When SnSi3C2Ge2 [No. 25] is calculated with SevenNet-0 (machine-learned potential) (remark: doubtful: it relaxed to a cell whose proportions differ from the given one's by over 8%), the average volume per atom is 16 Å^3/atom. When a (110) slab of MoTi4C4 [No. 87] (terminated by half a plane of Mo, with TiC beneath) is calculated with r2SCAN, the surface formation energy is 2.9 J/m^2. When BiAu3Ba4 [No. 139] is calculated with r2SCAN, the PDOS(EF) of barium 5d orbitals per eV per atom of Ba is 0.81, the PDOS(EF) of gold 5d orbitals per eV per atom of Au is 0.039, the PDOS(EF) of bismuth 6s orbitals per eV per atom of Bi is 0.021 and the PDOS(EF) of bismuth 6p orbitals per eV per atom of Bi is 0.39. When beta-TiBr3 [P63/mcm] is calculated with r2SCAN+U+rVV10, the max. phonon frequency is 315 1/cm, the highest zone-centre LO frequency is 312 1/cm, the phonon band centre is 137 1/cm, the Debye temp. (from avg. phonon frequency) is 262 K, the width of the largest phonon bandgap is 0 1/cm and the vibrational energy at 0 K is 25.4 meV per atom. We ran r2SCAN on MnFe [Pmma] and found that its R(450 nm) is 53 %, its R(550 nm) is 55 %, its R(633 nm) is 54 % and its R(650 nm) is 53 %. We ran r2SCAN + SOC on valence-band holes in MoV2O8 [No. 12] (remark: The undoped crystal's own electrons and holes change the coefficient by 10 μV/K or more up to 10²⁰ per cm³ at 300 K, up to 10²¹ at 600 K and up to 10²¹ at 900 K, and the second set's often at heavier doping and lower temperature too. Those values, of which some even have their sign reversed, hang on the gap, and on giving electrons and holes the same relaxation time. r2SCAN usually makes a gap too narrow) and found that its thermoelectric power at 300 K and a carrier density of 1e+18 cm⁻³ is -181 μV/K, its thermoelectric power at 300 K and a carrier density of 1e+19 cm⁻³ is -109 μV/K, its thermoelectric power at 300 K and a carrier density of 1e+20 cm⁻³ is 240 μV/K and its thermoelectric power at 300 K and a carrier density of 1e+21 cm⁻³ is 129 μV/K. When Ba3AgTl2 [Cmmm] is calculated with r2SCAN, the average volume of barium atoms by Bader partitioning is 30.9 Å³, the average volume of silver atoms by Bader partitioning is 39.8 Å³ and the average volume of thallium atoms by Bader partitioning is 44.3 Å³. We ran r2SCAN on AlTl2F5 [No. 63] and found that its average volume per atom is 18 Å^3/atom. As measured, AlTl2F5 (Cmcm) has a volume of 19.32 Å³/atom (diffraction). We ran MACE-MPA-0 (machine-learned potential) on AuSr2As [No. 166] and found that its average volume per atom is 33 Å^3/atom. We ran r2SCAN on LiLa2US6 [P21/c] and found that its energy above the ground-state hull is 12 meV per atom, its atomization energy per atom is 5.34 eV/atom, its density ρ is 5.01 g/cm3 and its formation enthalpy with spin-orbit coupling is -2.088 eV/atom. When TlNa3O2 [No. 62] is calculated with r2SCAN, the electron–LO-phonon coupling constant αe is 2.00, the electron polaron stabilization energy is 98 meV, the polaronic electron mass is 1.1 m0, the dimensionless Fröhlich hole–phonon coupling constant is 4.66 and the Eb (hole polaron) is 239 meV. When Bi4Ba3O12 [No. 229] is calculated with r2SCAN, the modulus of rigidity is 73.8 GPa, the elastic modulus (E) is 184 GPa, the lateral contraction ratio ν is 0.25, the density ρ is 7.63 g/cm3, the incompressibility K is 122 GPa and the universal elastic anisotropy index is 0.25. We ran r2SCAN+U on RhCuKF6 [No. 74] and found that its energy above the ground-state hull is 16 meV per atom and its density ρ is 3.88 g/cm3. When BiPd4Mg [No. 12] is calculated with r2SCAN, the ε′(633 nm) is -7.5 and the ε″(633 nm) is 15. When Pa2ZnAcN5 [No. 140] is calculated with r2SCAN, the average volume per atom is 14 Å^3/atom. When CdCaSr4O6 [No. 12] is calculated with SevenNet-0 (machine-learned potential), the Voigt–Reuss–Hill shear modulus is 44.85 GPa, the VRH Young's modulus is 115.3 GPa, the maximum zone-centre vibrational frequency of the computational cell is 417.0 1/cm, the mixing enthalpy with respect to P-3m1 Sr2CdO3 and P-3m1 Sr2CaO3 is -3.601 meV per atom, the Poisson's ratio (Hill) is 0.285 and the longitudinal sound velocity vl (polycrystalline) is 5.419 km/s. When Sn4Au3RhSr2 [No. 115] is calculated with r2SCAN, the interband part of Im ε(ω) at a photon energy of 3 eV is 11 and the interband part of Im ε(ω) at a photon energy of 5 eV is 6.3. When FeCoZnCuS4 [No. 82] is calculated with r2SCAN+rVV10, the calculated Eg^dir is 0.80 eV. When Au5Ga2Sn2 [C2/m] is calculated with r2SCAN, the worst-axis ρ0λ is 18.0 ×10⁻¹⁶ Ω m². When VLaF6 [No. 225] is calculated with r2SCAN+U, the formation energy per atom is -3.8 eV/atom. We ran r2SCAN+rVV10 on baria [No. 176] and found that its calculated E_gap is 1.3 eV. Experimentally, BaO (Fm-3m) has a band gap of 4.2 eV (single crystal). When Sb3AsS6 [No. 11] is calculated with r2SCAN+rVV10 shifted to the HSE06 gap, the calculated excess of the optical onset over the energy gap is 0.17 eV, the absorption threshold for vertical transitions at α = 10 μm⁻¹ is 1.73 eV, the direct contribution to the absorption coefficient at 589 nm is 9.1 per μm and the ideal solar conversion efficiency of a 0.5 micron thick PV cell without phonon-assisted absorption is 23.2 %. We ran r2SCAN on Y4O [No. 221] and found that its first-neighbor distance r(Y–O) is 2.50 Å and its distance between nearest yttrium atoms is 3.54 Å. We ran G0W0 from r2SCAN on calcium bismuth tantalate [No. 139] (start: r²SCAN) and found that its lowest direct Eg^QP (G0W0 from r2SCAN) is 4.30 eV and its smallest vertical gap minus band gap by single-shot GW on r2SCAN orbitals is 0.58 eV.